| formula | space group | system | theory | remark | result | experiment |
|---|---|---|---|---|---|---|
| cubic TiN(100)/cubic HgF<sub>2</sub>(100) junction | - | - | r2SCAN+rVV10 | - | shortest interatomic distance across the interface 1.77 Å; interface dipole barrier -4.63 eV | - |
| Ti3V2Si3 | P63/mcm | - | r2SCAN meta-GGA | - | mean formation energy of a set of vacancies 2.83 eV | - |
| Be<sub>2</sub>PN<sub>3</sub> | Cmc2<sub>1</sub>, orthorhombic | at 2.5 GPa | r2SCAN meta-GGA | - | lattice parameter along the a axis 8.397 Å; lattice constant b 4.855 Å; lattice constant c 4.549 Å; crystallographic density D<sub>x</sub> 3.260 g/cm³; mean distance to the closest neighbouring atom 1.655 Å; minimum distance from P to its nearest neighbors 1.604 Å | Be2PN3 (Cmc21): a = 8.461, b = 4.878, c = 4.569 Å (powder X-ray diffraction, on the paper's own axes) |
| chalcopyrite lithium indium telluride | - | on the r2SCAN+rVV10 structure | G0W0 from r2SCAN | - | calculated smallest direct gap 2.74 eV | band gap 1.5 eV (tetragonal, direct) |
| Nb2NiRuSn2 | I-42d | at 300 K | r2SCAN meta-GGA | - | cubic-to-harmonic force ratio in percent at classical thermal displacements 12; percentage contribution of four-phonon processes to the scattering of heat-carrying phonons 3; wave-like tunneling share of κ<sub>L</sub> in percent 3 | - |
| CrAlMnO<sub>4</sub> spinel | Imma, orthorhombic | at 600 K | r2SCAN+U | - | a-axis phonon thermal conductivity κ<sub>ph</sub> 11 W/m·K; b-axis lattice thermal conductivity 12 W/m·K; κ<sub>lat</sub> (c axis) 11 W/m·K | - |
| non-crystalline C<sub>4</sub>H (density 2.340 g/cm³) | - | - | r2SCAN+rVV10 | a learned potential made the glass | scalar pressure P 5.0 GPa | - |
| LiI·H<sub>2</sub>O | Pmma, orthorhombic | - | r2SCAN+rVV10 | - | formation energy per atom -1.2 eV per atom | LiH2IO (Pm-3m): formation enthalpy -590.5 kJ/mol (powder, 298.15 K, National Bureau of Standards evaluation of thermochemical measurements) |
| Ni<sub>4</sub>AlCo<sub>3</sub> | P2/m, monoclinic | - | PET-OMat-S (machine-learned potential) | - | formation energy per atom -0.1 eV per atom | - |
| carbon diselenide (CSe<sub>2</sub>) | C2/c, monoclinic | - | r2SCAN+D3(BJ) | - | crystallographic density D<sub>x</sub> 3.188 g/cm³; mean distance to the closest neighbouring atom 1.692 Å; lattice parameter along the a axis 8.470 Å; lattice constant b 8.273 Å; lattice constant c 6.055 Å; angle between the a and c axes of the conventional cell 123.4 degrees | - |
| YCeK<sub>2</sub>O<sub>4</sub> | P2/m, monoclinic | - | r2SCAN+U | - | net magnetic moment μ 0.0 μ_B/atom | - |
| Mo<sub>5</sub>Bi<sub>14</sub>O<sub>36</sub> | C2, monoclinic | electrons as charge carriers | HSE06 hybrid DFT | - | maximum S²σ/τ at 300 K 3.2 ×10¹⁰ W/(m K² s); maximum S²σ/τ at 600 K 3.2 ×10¹⁰ W/(m K² s); maximum S²σ/τ at 900 K 2.8 ×10¹⁰ W/(m K² s) | - |
| magnesium metastannate (MgSnO<sub>3</sub>) | P2<sub>1</sub>/m, monoclinic | +3% biaxial strain in the (001) plane | HSE06+D3(BJ) | - | calculated band gap 3.4 eV | MgSnO3 (phase not stated): optical gap 3.38 eV (film, direct allowed, spray-deposited from 1:1 Mg:Sn solution, annealed at 500 C, Tauc plot) |
| RuRhSr<sub>2</sub>O<sub>6</sub> | R-3, rhombohedral | - | r2SCAN meta-GGA | - | pressure coefficient of the band gap dE_g/dP -1.0 meV/GPa; calculated derivative of the band gap with respect to ln V 0.18 eV; calculated hydrostatic deformation potential of the lowest direct gap (dE/d ln V) -0.75 eV; volume scaling exponent of the magnetic moment 0.15; incompressibility K 179 GPa | - |
| orthorhombic antimony selenide | Pnma, orthorhombic | - | rev-vdW-DF2 | - | net magnetic moment μ 0.0 μ_B/atom | - |
| SrIn2O4 | Pnma | Sn on In's site, site 4c at 0.08 0.25 0.89 | r2SCAN with HSE06 band edges | further charges may be stable | E(0/+) - E<sub>VBM</sub> 3.44 eV; E<sub>CBM</sub> - E(0/+) 0.02 eV | - |
| YMg<sub>5</sub>(101) surface | P4/mmm, tetragonal | 16.7 Å film | HISS | doubtful: it includes the strain energy of another functional's geometry | surface energy γ 0.9 J/m2 | - |
| CoNa3O4 | Fmm2, no. 42 | - | r2SCAN+U shifted to the HSE06 gap | - | calculated absorption onset relative to the band gap 0.23 eV; E<sub>onset</sub> (direct absorption, α = 10/μm) 2.59 eV; absorption coefficient at 589 nm from direct transitions 0.00 per μm; limiting efficiency of a 0.5-micrometre-thick solar cell based on the direct absorption spectrum 12.7 % | - |
| NiPt<sub>2</sub>Ge | Fmmm, orthorhombic | - | r2SCAN + SOC | The undoped crystal's own electrons and holes change the coefficient by 10 μV/K or more up to 10²¹ per cm³ at 300 K, up to 10²¹ at 600 K and up to 10²¹ at 900 K, and the second set's often at heavier doping and lower temperature too. Those values, of which some even have their sign reversed, hang on the overlap, and on giving electrons and holes the same relaxation time. HSE06 gives these bands no gap | undoped Seebeck coefficient at 300 K 24 uV/K; undoped Seebeck coefficient at 600 K 19 uV/K; undoped Seebeck coefficient at 900 K -9 uV/K | - |
| BiIn2Se4 | Imma | at 300 K | r2SCAN+rVV10 | metallic, and in good metals electrons carry most of the heat; the lattice part leaves out scattering by electrons, so may be too high | κ<sub>L</sub> along a in a single 100 nm grain 0.64 W/m·K; phonon thermal conductivity in the b direction inside one 100 nm grain 0.66 W/m·K; c-axis lattice thermal conductivity of a single 100 nm grain 0.58 W/m·K | - |
| AlPtW<sub>2</sub>Mo<sub>3</sub>Ti | Pm, monoclinic | - | HSE06 hybrid DFT | - | calculated band gap 0.0 eV | - |
| CrWB8 | P2/m | 1 + 1 superlattice | GGA-PBEsol | - | formation energy per atom -0.2 eV per atom | - |
| AgLu<sub>4</sub>LaS<sub>8</sub> | R3m, rhombohedral | - | PET-OMat-S (machine-learned potential) | - | formation energy per atom -1.8 eV per atom | - |
| MgS2O7 | P-1 | - | r2SCAN meta-GGA | - | conduction-band effective mass 0.64 m_e | - |
| LaZr2Sn | Cmcm | (001) surface, 4.4 Å film | HSE06 hybrid DFT | doubtful: it includes the strain energy of another functional's geometry | surface energy γ 1.3 J/m2 | - |
| NaSO<sub>2</sub> | P2/c, monoclinic | - | r2SCAN meta-GGA | - | sulfur 3p occupation number per atom 2.5; sulfur 3p band centre (filled states only, valence band top at zero) -5.55 eV; oxygen 2p occupation number per atom 4.8; oxygen 2p band centre (filled states only, valence band top at zero) -4.38 eV | - |
| ordered In<sub>4.5</sub>Ga<sub>0.5</sub>Bi | P4/mmm, tetragonal | - | r2SCAN meta-GGA | - | ρλ along the worst axis 12.7 ×10⁻¹⁶ Ω m² | - |
| neodymium hexaboride (NdB<sub>6</sub>) | Pm-3m, cubic | - | r2SCANh | - | G<sub>iso</sub> 118 GPa; polycrystalline elastic modulus E 291 GPa; Poisson's ratio (polycrystalline average) 0.236; elastic stiffness coefficient c<sub>11</sub> 492 GPa; elastic stiffness coefficient c<sub>12</sub> 29.8 GPa; elastic stiffness coefficient c<sub>13</sub> 29.8 GPa | C11 469 GPa (single crystal, 200 K, ultrasonic), C12 73 GPa (single crystal, 200 K, ultrasonic) |
| ZnNa<sub>6</sub>Br<sub>8</sub> | Fm-3m, cubic | - | r2SCAN+rVV10 | - | zinc 3d occupation number per atom 10; zinc 3d band centre (filled states only, valence band top at zero) -5.08 eV; bromine 4p occupation number per atom 5.7; bromine 4p band centre (filled states only, valence band top at zero) -1.01 eV | - |
| Nb5Ni2B5 | Cmcm | (021) surface, no spin | r2SCAN meta-GGA | - | WF 4.1 eV | - |
| GaPd<sub>3</sub>Ni | C2/m, monoclinic | - | r2SCAN meta-GGA | - | magnetisation μ<sub>0M</sub> 0.19 T; Fermi-level spin polarization -41 % | - |
| Li2Fe(CO3)2 | P21/c | - | HSE06 hybrid DFT | - | V/N 13 A^3/atom | - |